DFT results

| compound | space group | system | method | remark | computed band gap [eV] | experiment |
|---|---|---|---|---|---|---|
| potassium thallium magnesium fluoride (KTl2MgF5) | Immm | - | DFT-HSE06 | - | 4.4 | - |
| BaAl4Sb2O12 | I4/m | - | DFT-HSE06 | - | 5.5 | - |
| BaPt2P | I41/amd | - | r2SCAN+SOC | - | 0.0 | - |
| tantalum molybdenum oxide (Ta2Mo2O11) | C2/m | - | DFT-HSE06 | - | 2.6 | - |
| ZrCs2Cl4F2 | C2/m | - | DFT-HSE06 | - | 5.1 | - |
| calcium cobalt iron oxide (Ca2CoFeO6) | P-1 | - | DFT-HSE06 | - | 0.2 | - |
| rubidium potassium mercury fluoride (Rb3KHg2F9) | P-3m1 | - | DFT-r2SCAN | - | 0.0 | - |
| MgZn5S2Se4 | Cm | -1% uniaxial strain along [001] | DFT-PBEsol | - | 1.6 | - |
| Be2TeSe | P-4m2 | - | DFT-r2SCAN | - | 2.3 | - |
| indium gallium aluminum antimonide (InGa2AlSb4) | Fmm2 | - | DFT (LDA) | - | 0.2 | - |
| chromium titanium vanadium oxide (CrTiVO6) | P4_2nm | - | DFT-HSE06 | - | 1.8 | - |
| NaLiBe2Sb2 | P-3m1 | +1.2% uniaxial strain along [11-20] | DFT-HSE06 | - | 1.4 | - |
| intermetallic BaMg2Au2Sn2 | R-3m | - | DFT-HSE06 | - | 0.0 | - |
| CaMnP2O8 | C2/m | - | r2SCAN+U | - | 1.9 | - |
| Ca2HgF6 | Immm | -1.2% biaxial strain in the (001) plane | DD-RSH-CAM | - | 8.6 | - |
| SnCa2SbO6 | P2_1/m | - | DFT-HSE06 | - | 0.0 | - |
| cadmium tin arsenide (CdSnAs2) | P-4m2 | - | DFT-HSE06 | - | 0.0 | CdSnAs2 (chalcopyrite, I-42d): band gap 0.26 eV (298 K) |
| InLiSi2O6 pyroxene | - | (001) slab, 10.1 Å film | DFT-r2SCAN | - | 2.2 | - |
| Ca2GeS4 | Fddd | (001) slab, 7.5 Å film | DFT-HSE06 | - | 3.5 | - |
| Ni2CuZn6 | P-3m1 | - | DFT-r2SCAN | - | 0.0 | - |
| calcium osmium oxide (Ca3OsO6) | P2_1/c | - | DFT-HSE06 | - | 1.1 | - |
| Zr3SSe5 | P3m1 | +2% biaxial strain in the (0001) plane, other dimensions held | DFT (LDA) | doubtful: the gap is so narrow that the bands may be crossed or inverted | 0.1 | - |
| GaAlO3 | C2/m | statistically disordered mixed crystal | DFT-HSE06 | - | 5.2 | GaAlO3 (alloy, R-3c): band gap 6.45 eV (film, XPS energy-loss onset) |
| WRbAsO6 | P312 | - | DFT-r2SCAN | - | 2.4 | - |
| strontium ruthenium oxide (SrRu2O6) | P-31m | - | GAM | - | 0.0 | band gap 0.4 eV (single crystal, 10 K, Ru L3 RIXS) |
| La6N2Se3S | C2/m | - | DFT-HSE06 | - | 0.0 | - |
| Sr4AsSe2I | P2/m | - | WC | - | 0.6 | - |
| cesium potassium zinc arsenide (CsKZn2As2) | P-3m1 | - | PBEsol+D3 | - | 0.4 | - |
| Mg2ZnAs2 | P3m1 | - | G0W0 with spin-orbit coupling | - | 1.3 | - |
| sodium chloride (NaCl) | R3m | +3% biaxial strain in the (11-20) plane, other dimensions held | DFT-r2SCAN | - | 5.4 | unstrained NaCl (Fm-3m): band gap 8.8 eV (single crystal, approximate, from Wannier-Mott exciton series limit) |
| silver copper chloride (Ag3CuCl4) | I-42m | - | DFT-HSE06 | - | 2.2 | - |
| SmErCr2O8 | F222 | - | DFT-HSE06 | 4f levels left out | 2.0 | - |